First-principles data

barium lanthanum aluminum germanide BaLaAl2Ge (#63); r²SCAN; volume 28.4 Å³/atom
Heusler InMnPd2, (211)-oriented surface; r²SCAN; work function 4.26 eV
LaNi2Zn5 (Immm); r²SCAN; reflectance (450 nm) 57 %; reflectance (550 nm) 59 %; reflectance (633 nm) 67 %; reflectance (650 nm) 68 %
zirconium titanium silicide ZrTiSi (#139), (001)-oriented surface, slab thickness = 22.0 Å; r²SCAN; mean distance to the nearest neighbour 2.703 Å; distance between the film's outermost nuclei 19.68 Å; shortest distance between two atoms 2.664 Å
La3AcRu (C2/m); r²SCAN; resistivity times mean free path along worst axis 27.6 ×10⁻¹⁶ Ω m²
non-crystalline zinc gallium indium oxide (Zn0.67Ga0.26In0.07O1.165); r2SCAN+rVV10 (remark: a learned potential made the glass); Cahill-Pohl minimum thermal conductivity at 300 K 0.92 W/(m K); Cahill-Pohl minimum thermal conductivity at high temperature 1.0 W/(m K); longitudinal speed of sound 4.94 km/s; transverse speed of sound 2.45 km/s
hexagonal C(0001)/SnNb2O6(001) interface; r2SCAN+rVV10 (remark: this method failed a lab check: work of separation); work of separation 0.304 J/m²
ilmenite-type manganese metastannate (#148), absolute temperature 300 K; r2SCAN+U; cubic forces at classical thermal displacements percent of harmonic 15; four phonon percent of heat carrying phonons scattering 8; tunnelling percent of conductivity 4
intermetallic Ag2Au4Zn3 (#12); r²SCAN; states at Fermi level with spin-orbit coupling 0.23 per eV per atom
CNb3Si (#63); r²SCAN; highest mode slope 3.9 cm-1/GPa; highest mode Gruneisen parameter 1.31; least Gruneisen parameter of modes from 50 cm-1 0.98; bulk modulus 228 GPa
cesium nickel technetium oxide CsNiTc2O8 (#2); r2SCAN+U; mean Bader basin volume (Cs) 35.6 Å³; mean Bader basin volume (Ni) 8.6 Å³; mean Bader basin volume (Tc) 11.8 Å³; mean Bader basin volume (O) 17.1 Å³
Ba2HO6Te (#1); r²SCAN; electron mass (at 2° from a) 7.4 m_e
Nb3SnC (Cmcm), +3% biaxial strain in the (100) plane, other dimensions held; r²SCAN; mean distance to the nearest neighbour 2.365 Å; shortest distance from Nb to its first shell of neighbours 2.200 Å; longest distance from Nb to its first shell of neighbours 2.246 Å
Sc2Sb (P4/nmm); HSE; volume 23.0 Å³/atom [experiment: volume = 23.09 Å³/atom (293 K, diffraction)]
intermetallic Ca4Bi3 (#220); r2SCAN+rVV10; colour CIELAB (L*) 67; colour CIELAB (a*) -4; colour CIELAB (b*) -7; colour CIELAB (C*) 8
LaNiIn2 (Cmcm); r²SCAN; elastic constant (C11) 119 GPa; elastic constant (C12) 59.9 GPa; elastic constant (C13) 77.6 GPa; elastic constant (C22) 79.7 GPa; elastic constant (C23) 47.8 GPa; elastic constant (C33) 110 GPa